Simulation summary

According to r²SCAN, tetragonal LaNi2GeAs [P4/nmm] has a bulk modulus K of 125 GPa. According to r²SCAN, hexagonal Cr4ZnGaC2 [P-6m2] has a spectral position of the reflectivity minimum of 460 nm and a reflectivity at the bottom of the spectral dip of 41 %. At the DFT-LDA level, Hf4Al3 [P6/mmm] shows a density of states N(E) averaged over approximately EF ± 0.2 eV of 0.447 states/eV per atom. At the HSE level, zircon-type LuVO4 [I41/amd] (+2.4% uniaxial strain along [001]) shows a computed smallest direct gap of 4.402 eV. As measured, unstrained LuVO4 (I41/amd) has a band gap of 3.79 eV (normal-incidence reflectance maximum).